DFT-HSE06 run on BaCuO₂ (space group Cmcm) finished: high-frequency dielectric constant = 4.06, n = 2.01, optical anisotropy Δn = 0.223, sub-bandgap reflectance = 0.113, clamped-ion polarisability = 7.81 Å³ per formula unit
DFT-r2SCAN run on SrHf2Pt2 (space group I4/mmm) finished: colour parameter L* = 69, CIELAB a* = 1, CIELAB yellow-blue coordinate b* = -3, CIELAB chroma C* = 3
r²SCAN shifted to the HSE06 gap run on Nd₃TaO₇ (space group C222₁) (remark: 4f levels left out) finished: direct absorption edge (α = 1 μm⁻¹) = 5.50 eV, theoretical optical absorption onset relative to Eg = 0.36 eV, direct absorption edge (α = 10 μm⁻¹) = 5.89 eV, α at 589 nm (direct transitions only) = 0.00 per μm, ideal solar conversion efficiency of a 0.5 micron thick PV cell without phonon-assisted absorption = 0.0 %
DFT-r2SCAN run on LuScGe₂O₇ (space group C2), using the LaScGe₂O₇ cell parameters finished: lowest optical-branch frequency at the BZ center (negative for an imaginary mode) = 77.81 1/cm
r²SCAN+U run on FeScF₆ (space group R3̄) finished: electron effective mass m* = 39.00 m₀
RPA+ on r²SCAN's orbitals run on GeO2, Ar migration by the interstitial mechanism, rutile, charge 0 (remark: this method missed its lab check) finished: [0 0 1] migration barrier = 0.18 eV
r²SCAN+rVV10 shifted to the HSE06 gap run on C₁₈H₁₆Cl₂ (space group P1̄) finished: refractive index extrapolated to infinite wavelength = 1.84, high-frequency dielectric constant = 3.37, refractive index at a wavelength of 589 nm = 1.90, long-wavelength birefringence = 0.333, birefringence at 589 nm = 0.409, reciprocal dispersive power = 18
HSEsol run on 2H-WSSe finished: theoretical minimum direct band gap = 2.136 eV [experimental value: WSSe (alloy, P63/mmc): optical gap 1.77 eV (1 layer, micro-photoluminescence peak)]
HSEsol run on antifluorite Rb₂O (space group Fm3̄m) finished: theoretical VBM–CBM gap = 2.78 eV
DFT-r2SCAN run on Na₅AlS₄ (space group P2₁/m) finished: energy above the convex hull = 9 meV/atom, E_coh = 3.44 eV per atom, calculated density = 2.03 g cm⁻³
RPBE run on CePt2In6Sn (space group I4/mmm), (001) surface finished: ΔE_ads(CO) at the RPBE level = -0.88 eV, ΔE_ads(COOH) at the RPBE level = -0.94 eV, difference in adsorption energies ΔΔE_ads(CO − COOH) at the RPBE level = 0.07 eV
r²SCAN+rVV10 run on C₁₁H₆Cl₂FN (space group P1̄) finished: mean C Bader volume = 9.7 Å3, mean H Bader volume = 6.2 Å3, mean N Bader volume = 15.4 Å3, mean Cl Bader volume = 28.2 Å3, mean F Bader volume = 16.8 Å3
DFT-r2SCAN run on BaAg₆Ga₂ (space group P4/mmm) finished: 5d-projected local density of states at the Fermi level per eV per barium atom = 0.62, 4d-projected local density of states at the Fermi level per eV per silver atom = 0.046, 4s-projected local density of states at the Fermi level per eV per gallium atom = 0.061, 4p-projected local density of states at the Fermi level per eV per gallium atom = 0.67
DFT-r2SCAN run on TaNO (space group I41md) finished: lowest optical-branch frequency at the BZ center (negative for an imaginary mode) = 99.46 1/cm, average lattice thermal conductivity at 300 K = 13.39 W/mK, κph(300 K) perpendicular to the c axis = 16.63 W/mK, directionally averaged lattice thermal conductivity at 300 K without isotope scattering = 13.40 W/mK
DFT-r2SCAN run on LaAgSbF (space group P4/nmm) (remark: doubtful: the gap is so narrow that the bands may be crossed or inverted) finished: theoretical minimum direct band gap = 0.167 eV
DFT-r2SCAN run on ZrPdZnIn (space group F4̄3m) (remark: metallic, and in good metals electrons carry most of the heat) finished: Pugh ratio (K/G) = 3.57, compressional wave velocity = 4.47 km/s, shear-wave speed cs = 2.02 km/s, average acoustic velocity = 2.28 km/s, characteristic Debye temperature Θ = 260 K, minimal lattice thermal conductivity (k_min) = 0.70 W/mK
r²SCAN with spin–orbit coupling run on Cu₄ZrS₄ (space group I4̄2m) finished: energy separation of the spin-split valence bands = 20 meV, valence-band spin-splitting constant = 0.20 eV Å, conduction band spin-splitting energy = 0.00 meV
DFT-r2SCAN run on Ta₂NbW₂Mo₄ (space group C2/m) finished: ΔHf = -0.14 eV per atom
DFT-PBEsol run on RbCuTe₃ (001) surface (space group C2/c), 11.5 Å thick film finished: surface energy γ = 0.28 J/m²
HSE06 with spin–orbit coupling run on SrPdPt₂O₆ (space group Cmmm) finished: intrinsic S at 900 K = -68 uV/K
r²SCAN+rVV10 and r²SCAN run on Zn₂TeSe (space group P4̄m2) finished: Fröhlich α (electrons) = 0.308, polaronic binding energy of a conduction electron = 8.8 meV, electron polaron mass = 0.13 m₀, Frohlich coupling strength for holes = 0.581, polaron binding energy Ep (holes) = 17 meV, hole effective mass including the polaron correction = 0.46 m₀
PET-OMat-S (machine-learned potential) run on KNa2As (space group Pmmn) finished: θD^el = 215.4 K
DFT-r2SCAN run on La₃Pt₁₃B₂ (space group P6/mmm) finished: theoretical VBM–CBM gap = 0.00 eV
DD-RSH-CAM run on Au(SeO₃)Cl (space group P1̄), Cl vacancy defect (v_Cl), Wyckoff site 2i, x = 0.27, y = 0.2, z = 0.43 (remark: further charges may be stable) finished: trap level Et − Ev (+/0) = 1.31 eV, trap depth Ec − Et (+/0) = 2.62 eV
r²SCAN+SOC run on Sr₂Ru₄GaGeAs₂ (space group Amm2) finished: ΔHf = -0.63 eV per atom
DFT-HSE06 run on Fr₂NiF₆ (space group Fm3̄m) finished: theoretical minimum direct band gap = 4.579 eV, orientationally averaged effective hole mass (harmonic average) = 2.671 m₀
r²SCAN+U run on BaMnCr₂O₈ (space group P3̄m1) finished: TCW = 23 K
r²SCAN+rVV10 run on SnBiSb₂ (space group P4/mmm) finished: ε2 at 3 eV excluding the intraband (Drude) term = 2.9, ε2 at 5 eV excluding the intraband (Drude) term = 0.86
r²SCAN+U run on FeSO₄ (100) surface (space group Pnma), top layer O, then S and 3 O finished: local moment on the iron atoms nearest the surface = 3.34 μ_B
DFT-r2SCAN run on Cs₂CuF₆ (space group I4/mmm) finished: energy above the convex hull = 0.0 meV/atom, E_coh = 3.39 eV per atom, calculated density = 4.14 g cm⁻³
DFT-r2SCAN run on Ca₂PdAs (space group P2₁/m) finished: colour parameter L* = 72, CIELAB a* = -5, CIELAB yellow-blue coordinate b* = 4, CIELAB chroma C* = 6
DFT-r2SCAN run on Zr2RuZn (space group P4/mmm) finished: 400–700 nm absorption cross section per volume of a sphere in water in the small-particle limit = 13 μm²/μm³, 700–1350 nm absorption cross section per volume of a sphere in water in the small-particle limit = 3.8 μm²/μm³